Computed values

According to GGA-PBEsol, the (101) surface of Mo2Pd3 [I4/mmm] (8.1 Å film) has a work function Φ of 4.62 eV.
At the r²SCAN level, orthorhombic WNiPd (011) [Pmmn, no. 59] (spin-restricted) shows a work function Φ of 4.93 eV.
At the vdW-DF-cx level, the (001) surface of Ti5VIr6 [Immm] (12.1 Å film) (remark: doubtful) shows a work function Φ of 4.00 eV.
At the r²SCAN level, tetragonal HfAg3 (001) [P4/nmm, no. 129] shows a work function Φ of 4.14 eV.
According to r2SCAN+rVV10, 3R-niobium(IV) selenide (0001) [R3m, no. 160] (outermost layer Se, subsurface Nb) has a work function Φ of 5.61 eV. As measured, NbSe2 (P63/mmc) has a work function of 5.9 eV.
At the r²SCAN level, cubic TiTa3C4 (210) [Pm-3m, no. 221] (outermost layer Ta2C2, subsurface TiTaC2) shows a work function Φ of 3.76 eV.
At the GGA-PBEsol level, the (010) surface of Ag3SF2 [Immm] (7.3 Å film) shows a work function Φ of 5.10 eV.
According to HSE12s, tetragonal Ta2Mo3 (101) [P4/mmm, no. 123] (slab thickness = 12.5 Å) has a work function Φ of 3.61 eV.
According to r²SCAN, orthorhombic Ta4NbRe3 (112) [Pmmm, no. 47] has a work function Φ of 4.69 eV.
According to r²SCAN, Heusler TiMnCo2 (110) [Fm-3m, no. 225] has a work function Φ of 4.68 eV.
According to r²SCAN, monoclinic MgCr3N4 (100) [P21/m, no. 11] has a work function Φ of 3.82 eV.
At the r²SCAN level, orthorhombic Ru2Zn3Sn2 (101) [Pnma, no. 62] (outermost layer Zn, subsurface Ru) shows a work function Φ of 4.56 eV.
At the r²SCAN level, B2 RhGa (110) [Pm-3m, no. 221] (outermost layer RhGa, subsurface RhGa) shows a work function Φ of 4.93 eV.
At the GGA-PBEsol level, orthorhombic Ca3Mg2In3 (010) [Immm, no. 71] (slab thickness = 12.3 Å) shows a work function Φ of 3.33 eV.
According to r2SCAN+rVV10, tetragonal Ba3ScRuAsO4 (001) [P4/nmm, no. 129] has a work function Φ of 1.08 eV.
At the TM level, the (010) surface of Ag3SeF2 [Immm] (5.2 Å film) (remark: doubtful) shows a work function Φ of 5.21 eV.
According to r²SCAN, the (100) surface of Ca2NiSn6 [Amm2] (ending in Ca2Sn2 over NiSn4) has a work function Φ of 3.20 eV.
According to r²SCAN, L12 TaCo3 (110) (outermost layer a half layer of Co, subsurface TaCo) has a work function Φ of 4.61 eV.
At the r²SCAN level, orthorhombic CaCu5Al7 (110) [Imm2, no. 44] (outermost layer CaCu2Al2, subsurface Al) shows a work function Φ of 3.75 eV.
According to r²SCAN, cubic Y3BCl3 (110) [I4132, no. 214] has a work function Φ of 2.58 eV.
At the r2SCAN+rVV10 level, rhombohedral Ca4Au2Ge (10-11) [R-3m, no. 166] (slab thickness = 12.9 Å) shows a work function Φ of 2.80 eV.
At the r²SCAN level, the (111) surface of W5Pt3 [Cmmm] shows a work function Φ of 4.50 eV.
At the GGA-PBEsol level, the (110) surface of Fe4PtPd2Ni3 [P4mm] (5.5 Å film) shows a work function Φ of 4.89 eV.
At the GGA-PBEsol level, orthorhombic ruthenium diboride (110) (slab thickness = 7.3 Å) shows a work function Φ of 5.42 eV.
At the r²SCAN level, monoclinic La3Au4Al2 (010) [C2/m, no. 12] (outermost layer La3Au4Al2, subsurface La3Au4Al2) shows a work function Φ of 3.61 eV.
At the r2SCAN+SOC level, a neutral S vacancy (next to 2 Mo and 1 Ti) in a sheet of TiMoReS6 (27-atom cell) shows a work function Φ of 5.45 eV.
At the r²SCAN level, hexagonal DyZrB4 (0001) [P6/mmm, no. 191] shows a work function Φ of 3.04 eV.
According to r²SCAN, the (100) surface of Au2MnAl [Fm-3m] (ending in MnAl over 2 Au) has a work function Φ of 3.89 eV.
According to r²SCAN, rhombohedral Sc4PtZn2Ga (11-20) [R-3m, no. 166] (outermost layer Sc4PtZn2Ga, subsurface Sc4PtZn2Ga) has a work function Φ of 3.90 eV.
At the r²SCAN level, skutterudite LaRu4P12 (110) (outermost layer 2 P, subsurface Ru2P2) shows a work function Φ of 4.81 eV.
At the r²SCAN level, orthorhombic YMg4Cu (100) [Cmmm, no. 65] (outermost layer 2 Mg, subsurface 2 Mg, Y, 2 Cu and 2 Mg) shows a work function Φ of 3.36 eV.
According to r²SCAN, tetragonal ScTiO (110) [P4/nmm, no. 129] has a work function Φ of 3.18 eV.